BaIn₂Se₄ in Pnma, orthorhombic by DFT (r2SCAN) -> cell volume per atom 27.2 Å³ per atom
Mg2Au3Zn in P4/mmm by DFT (r2SCAN) (remark: metallic, and in good metals electrons carry most of the heat) -> K/μ 3.31, compressional wave velocity 3.54 km s⁻¹, transverse sound velocity 1.64 km s⁻¹, mean sound velocity v_m 1.85 km s⁻¹, Debye temp. 215 K, minimum lattice thermal conductivity 0.58 W m⁻¹ K⁻¹
Li₃BiS₃ in R3̄, rhombohedral by Boltzmann equation in the hybrid HSE06 -> coherence fraction κ_C/κ_L at 300 K (HSE06, BTE) 17.00 %, lattice thermal conductivity anisotropy κ_max/κ_min at 300 K (HSE06) 1.09, smallest eigenvalue of the HSE06 κ_l tensor at 300 K 1.62 W m⁻¹ K⁻¹, mean relative phonon linewidth at 300 K (HSE06) 4.4 %, average lattice thermal conductivity at 300 K from the Boltzmann transport equation (HSE06) 1.72 W m⁻¹ K⁻¹
C₁₆H₁₂K₂O₆ in P2₁/c, monoclinic, Cl substituting for O (Cl_O), site 4e at 0.08 0.66 0.32 by r2SCAN+rVV10 with HSE06 band edges -> charge-state transition level (0/+1) referenced to the VBM 2.67 eV, charge-state transition level (0/+1) under the CBM 2.03 eV, charge-state transition level (-1/0) referenced to the VBM 4.62 eV
Mg₄TaNb₃N₈ in R3̄m, rhombohedral by DFT (r2SCAN) -> shear modulus G 158 GPa, Young modulus 384 GPa, Poisson's ratio (μ) 0.22, mass density 6.66 g/cm3, bulk modulus B 228 GPa, universal anisotropy 0.16
lithium iodate in P6₃, hexagonal by HSEsol -> calculated electronic band gap 5.12 eV; vs observed: band gap 4.43 eV (experimental indirect gap at room temperature)
Y₂PtSb in Amm2, orthorhombic by r2SCAN+rVV10 -> d_NN(Y–Pt) 2.83 angstrom, d_NN(Pt–Sb) 2.91 angstrom
HfTi₃O₈ in P1̄, triclinic, H interstitial (Hᵢ) by r2SCAN with HSE06 band edges -> charge-state transition level (0/+1) referenced to the VBM 3.55 eV, charge-state transition level (0/+1) under the CBM 0.51 eV
CdSiAsP in Cc, Tb on Cd's site, in the growth that favours it most by r2SCAN with HSE06 band edges -> formation energy at the VBM for charge state +1 0.96 eV, formation energy at the VBM for charge state 0 2.66 eV, formation energy at the VBM for charge state -1 4.54 eV, formation energy at the VBM for charge state -2 6.81 eV
CsAg₂AsO₄ in I4̄2m, tetragonal by DFT (r2SCAN) -> 5p orbital population per Cs atom (occupied states) 5.9, Cs 5p-band center vs. VBM (occupied states) -6.99 eV, 4d orbital population per Ag atom (occupied states) 9.9, Ag 4d-band center vs. VBM (occupied states) -1.94 eV, 4s orbital population per As atom (occupied states) 0.5, As 4s-band center vs. VBM (occupied states) -8.99 eV
LiGaSi in F4̄3m, cubic by DFT (r2SCAN) -> cell volume per atom 16.5 Å³ per atom; vs observed: volume 18.83 Å³/atom (diffraction)
ZrNBr in R-3m by r2SCAN+rVV10 -> specific heat c_v at 298 K 0.331 kJ/(kg K)
BiInS₃ in Pnma, orthorhombic, electron transport by HSE06+SOC -> Seebeck coefficient (1e+18 cm⁻³ doping, 900 K) -576 μV/K, Seebeck coefficient (1e+19 cm⁻³ doping, 900 K) -378 μV/K, Seebeck coefficient (1e+20 cm⁻³ doping, 900 K) -191 μV/K, Seebeck coefficient (1e+21 cm⁻³ doping, 900 K) -61 μV/K
KMgUCl6 in P-31c by r2SCAN+U shifted to the HSE06 gap -> refractive index n (λ → ∞) 1.67, high-frequency dielectric constant 2.79, index of refraction n for 589 nm light 1.71, long-wavelength refractive-index anisotropy 0.033, Δn at 589 nm 0.039, Abbe number (ν_d) 23
Zr2AgNi3In2 in P-4m2 by rev-vdW-DF2 -> density of states within about 0.2 eV of the Fermi energy 0.672 states/eV per atom
Au₄AgIn in Cmmm, orthorhombic by HSE12s -> cell volume per atom 18.3 Å³ per atom
MgNiPdZn in F4̄3m, cubic by DFT (r2SCAN) -> d_NN(Mg–Ni) 2.61 angstrom, d_NN(Mg–Pd) 2.61 angstrom, d_NN(Ni–Zn) 2.61 angstrom
Ba₃PdO₄ in Pnma, orthorhombic by the Bethe-Salpeter equation (on r2SCAN's bands) -> BSE-calculated electron–hole binding energy of the lowest-lying spin-singlet exciton 1.571 eV, first bright exciton energy above S_1 1309 meV, offset above S_1 of the lowest singlet exciton that is not optically dark 1217 meV, singlet–triplet energy gap ΔE_ST 406.7 meV
(010) LaPTe surface in Pnma, orthorhombic, 8.0 Å film by DFT-PBEsol -> surface ionization energy 4.31 eV
NdNiSi₂ in Cmcm, orthorhombic by DFT (r2SCAN) -> electric field gradient V_zz at Ni -0.84 ×10²¹ V/m², EFG asymmetry parameter η at the Ni site 0.74, Ni quadrupolar coupling magnitude 3.28 MHz, highest NQR transition frequency for Ni 1.78 MHz
Y2Po3 in R-3m by DFT (r2SCAN) -> shear modulus G 12 GPa, Young modulus 29 GPa
τ-boride Zr₂Ni₂₁B₆ by DFT (r2SCAN) -> highest lattice vibrational frequency 563 cm-1, DOS-weighted average phonon frequency ω_av 269 cm-1, Debye temperature θ_D from the average phonon frequency 515 K, widest gap in the phonon density of states 147 cm-1, E_ZPE 49.9 meV per atom, specific heat c_v at 298 K 0.418 kJ/(kg K)
Ga₅As₄Sb in R3̄m, rhombohedral by hybrid DFT (HSE06) (remark: doubtful) -> density of states within about 0.2 eV of the Fermi energy 0.404 states/eV per atom
BaSn2O3 in C2/c, +1.5% shear strain between [001] and [010] by DFT-PBEsol -> static k value 18.1